Calculated properties

Experiment gives unstrained TaGe2 (P6222) a volume of 15.79 Å³/atom (diffraction). At the DFT-r2SCAN level, TaGe2 (Pnma) (+0.5% uniaxial strain along [100]) shows a volume of 16.9 Å³/atom. According to DFT-HSE06, Ga 2p3/2 in 2H-GaS has a binding energy from the valence band top of 1114.04 eV. According to DFT-r2SCAN, InGaO2 (Pbca) has a formation energy of -1.51 eV/atom. According to DFT-HSE06, Nb2V3Fe (R-3m) (-3% biaxial strain in the (0001) plane) (remark: without LO-TO splitting) has a highest zone-center phonon frequency of 441 cm-1. According to derived from AFQMC on cohesion (with the RPA's size correction), α-quartz SiO2 (P3221) has a correlation contribution to the cohesive energy of 1.88 eV per atom. At the DFT-r2SCAN level, Pb6Sb2O13 (Imm2) shows a formation energy of -1.35 eV/atom. According to DFT-HSE06, C₁₄H₁₂CoN₄O₂ (C2/c, #15) has a theoretical least direct gap of 4.05 eV. At the DFT-r2SCAN level, Cd₂Sm (P6/mmm, #191) shows an interband ε2 (3 eV) of 12 and an interband ε2 (5 eV) of 8.1. At the r2SCAN+rVV10 level, Bi2Ge2Te5 (R3m) shows a mean phonon frequency (Bi) of 72 cm-1, a mean phonon frequency (Ge) of 117 cm-1 and a mean phonon frequency (Te) of 93 cm-1. At the DFT-r2SCAN level, AlZnCu₄TiSc (P4/mmm, #123) shows a resistivity from phonons at 300 K (in the basal plane) of 18.90 μΩ cm, a resistivity from phonons at 300 K (along c) of 18.58 μΩ cm, an electron-phonon coupling constant λ of 0.265 and an electrons' mean free path at 300 K of 8.807 nm. At the DFT-HSE06 level, Al₆NiRu₅ (P4/mmm, #123) (remark: doubtful: it includes the strain energy of another functional's geometry) shows a formation energy of -0.83 eV/atom. According to DFT-r2SCAN, TiAu₃Te₄ (P4̄3m, #215) has a highest phonon energy of 29 meV. According to HISS, the (100) surface of Ti2Te3 (C2/m) (6.0 Å film) has a theoretical smallest direct gap of 0.749 eV. According to MACE-MPA-0 (machine-learned potential), ZrRu₂N (Cmmm, #65) has a lowest optical phonon at the zone centre (negative if imaginary) of 97.98 cm⁻¹. According to DFT-r2SCAN, Ru₂FeTa (Fm3̄m, #225) has a sizes of spin moments (with spin-orbit coupling, Fe) of 3.48 μB, a sizes of spin moments (with spin-orbit coupling, Ru) of 0.70 μB and a net spin moment (with spin-orbit coupling) of 4.75 μB per formula unit. At the r2SCAN shifted to the HSE06 gap level, Be₂Li₂RbH₇ (Pnma, #62) shows a refractive index at 589 nm (along a) of 1.67, a refractive index at 589 nm (along b) of 1.68 and a refractive index at 589 nm (along c) of 1.66. According to r2SCAN with HSE06 band edges, F on Se's site in Al2GeSe (I-42d) has a zero phonon line (electron capture at charge 0) of 0.95 eV, a relaxation energy (electron capture at charge 0) of 0.75 eV, a mean phonon energy (electron capture at charge 0) of 19 meV, a lower bound on the Huang Rhys factor (electron capture at charge 0) of 40.1 and a classical barrier to nonradiative capture (electron capture at charge 0) of 0.01 eV. At the r2SCAN+U level, Na₂VCO₇P (P2₁, #4) shows an electrons per atom (filled shells, O 2p) of 5.0 and a band centre from the valence band top (filled shells, O 2p) of -4.42 eV. According to DFT-r2SCAN, Pt₄MgSc₅ (P4/mmm, #123) has a formation energy of -1.06 eV/atom. According to DFT-r2SCAN, Rh₃ZrB (Pm3̄m, #221) has an elastic constant (C11) of 420 GPa, an elastic constant (C12) of 144 GPa and an elastic constant (C44) of 88.2 GPa. At the DFT-r2SCAN level, YAg2Si2 (I4/mmm) shows an absorption of a small sphere in water (400 to 700 nm) of 16 μm²/μm³ and an absorption of a small sphere in water (700 to 1350 nm) of 7.1 μm²/μm³. At the r2SCAN+U level, wurtzite CoO (P6₃mc, #186) shows a vibrational free energy (50 K) of 59 meV/atom, a vibrational free energy (100 K) of 57 meV/atom, a vibrational free energy (200 K) of 47 meV/atom, a vibrational free energy (298 K) of 28 meV/atom, a vibrational free energy (600 K) of -66 meV/atom and a vibrational free energy (1000 K) of -248 meV/atom. At the r2SCAN+U level, NiZnSiO₄ (Cmcm, #63) shows a theoretical band gap of 3.40 eV. At the r2SCAN+rVV10 level, amorphous Ga–Te (21 at.% Ga and 79 at.% Te) (remark: a learned potential made the glass) shows a harmonic heat capacity (500 K) of 0.214 J/(g K) and a harmonic heat capacity (600 K) of 0.214 J/(g K).